Simulation summary

Calculations on Y3Sc3RhSi2 (space group Amm2) with DFT-r2SCAN yield a formation enthalpy of -0.72 eV per atom.

With DFT-HSE06, we obtain for brucite (Mg(OH)2) a calculated direct gap E_g^dir of 6.15 eV.

With r2SCAN+rVV10, we obtain for Ba7Bi3O2 (space group I4/mmm) a formation enthalpy of -1.73 eV per atom.

With r2SCAN shifted to the HSE06 gap, we obtain for KCuF6 (space group C2/m) a refractive index in the long-wavelength limit of 1.99, an optical dielectric constant of 3.95, a refractive index n (λ = 589 nm) of 2.24, a Δn(λ → ∞) of 0.115, an optical anisotropy Δn (589 nm) of 0.186 and a lowest photon energy with direct absorption coefficient α_dir ≥ 1 μm⁻¹ of 2.72 eV.

With r2SCAN+rVV10, we obtain for In2GeSe2 (space group R3m) a formation enthalpy of -0.52 eV per atom.

Calculations on BaCa5O6 (space group C2/m) (biaxial ε_∥ = +3%, (001) plane) with DFT-PBEsol yield a strain energy of 15.84 meV per atom and a mean in-plane stress σ_∥ (positive = tensile) of 5.708 GPa.

Calculations on the (001) surface of orthorhombic BiF3 (outermost layer 2 F, subsurface F, from the bulk band edges) with DFT-r2SCAN yield a valence band maximum below the vacuum level of 7.59 eV.

With r2SCAN+rVV10, we obtain for CsGaBr3 (space group P21/c) a zz component of the Cs electric-field-gradient tensor in its principal axis system of 4.48 ×10²¹ V/m², a Cs-site field-gradient asymmetry parameter of 0.97, a magnitude of the Cs quadrupole coupling constant of 0.371 MHz, a max. NQR freq. (Cs) of 0.072 MHz, a zz component of the Ga electric-field-gradient tensor in its principal axis system of -9.22 ×10²¹ V/m² and a Ga-site field-gradient asymmetry parameter of 0.10.

With r2SCAN with HSE06 band edges, we obtain for In on Sn's site in half-Heusler ScAuSn (space group F-43m) (remark: Its formation energy is below zero at every Fermi level, so either the crystal takes up this defect in bulk, or a competing phase that would limit it isn't listed) an acceptor ionization energy (0/-1) of 0.03 eV and a (0/-1) acceptor level below the conduction band of 0.28 eV.

Calculations on rhombohedral Bi with MGGAC (remark: doubtful: the k-mesh, or the interpolation on it, may be too coarse) yield an electronic density of states near the Fermi level (within about 0.2 eV) of 0.052 states/eV per atom.

Calculations on RuB (space group P-6m2) with DFT-r2SCAN yield a critical temperature for superconductivity with Coulomb parameter μ* = 0.10 of 0.00 K and a critical temperature for superconductivity with Coulomb parameter μ* = 0.16 of 0.00 K.

With r2SCANh, we obtain for alpha-MnAs (space group P63/mmc) a Mn spin magnetic moment m_s of 4.12 μB and an As spin magnetic moment m_s of 0.23 μB. When it is measured, the ordered moment is 2.7 μB (NiAs type, powder, for Mn, 293 K, magnetic form factor extrapolated to zero scattering vector, neutron diffraction) and the ordered moment is 0.23 μB (NiAs type, for As, magnitude only, polarized neutron diffraction).

With DFT-r2SCAN, we obtain for Re2Fe7 (space group C2/m) a formation enthalpy of 0.07 eV per atom.

Calculations on C2/m TaAs2(20-1) deposited on Pm-3m ScPd3(110) with r2SCAN+rVV10 yield an interface separation energy of 2.74 J m⁻², a minimum interfacial distance of 2.32 Å and a contact potential of 0.89 eV.

Calculations on NpPd3 (space group P63/mmc) with PBEsol+SOC yield an electronic density of states near the Fermi level (within about 0.4 eV) of 1.552 states/eV per atom, a maximum local spin moment of 2.923 μB and a maximum absolute local orbital moment of 4.049 μB. Measurements on NpPd3 (Pm-3m) find an ordered moment of 2 μB (for Np, neutron diffraction).

With DFT-r2SCAN, we obtain for MnNi5P (space group P4/mmm) a total magnetic moment per atom of 0.64 μ_B/atom.

With DFT-r2SCAN, we obtain for Heusler Ni2TaAl a calculated E_g (with SOC) of 0.00 eV. Experimentally, it has a band gap of 0 eV (Heusler, a metal, no gap).

Calculations on CsCoBr4 (space group I4122) with r2SCAN+U+rVV10 yield a m_e* (∥ ab) of 29 m₀ and an electron effective mass along [001] of 23 m₀.

Calculations on Ti4Au3Al2 (space group C2/m) with DFT-r2SCAN yield a logarithmic volume derivative of the magnetic moment of 4.52 and an incompressibility K of 125 GPa.

Calculations on C2/c Y2MoO6(010) on P-43m Cu3VSe4(110) with r2SCAN+rVV10 yield an interface separation energy of 0.81 J m⁻², a minimum interfacial distance of 1.82 Å and an interface dipole barrier of 0.36 eV.

Calculations on Mg_i in alpha-MgSO4 (in the growth regime where the defect forms most readily) with r2SCAN with HSE06 band edges (remark: further charges may be stable) yield a formation energy (E_F = E_g/2) of 3.16 eV.

Calculations on ZnIn2As2Te (space group Imm2) with HSE06 with spin-orbit coupling yield a calculated VBM–CBM gap of 0.71 eV.

Calculations on interstitial C in amorphous Si4O5N2 with DFT-HSE06 (remark: this method failed its lab check in oxides; a learned potential made the glass; HSE06 spreads holes too much in silica) yield a SD of the (+2/+1) level above E_V over sites of 0.61 eV, a SD of the (+1/0) level above E_V over sites of 0.85 eV, a SD of the (0/-1) level above E_V over sites of 0.59 eV, a SD of the (-1/-2) level above E_V over sites of 0.58 eV and a SD of the (+2/0) level above E_V over sites of 0.59 eV.

With DFT-HSE06, we obtain for α-Fe2SiO4 a magnitude of the largest Fe magnetic moment within atomic spheres of 3.49 μB. In the lab, it shows an ordered moment of 3.83 μB (fayalite, for Fe, 35 K, M2 site, neutron diffraction).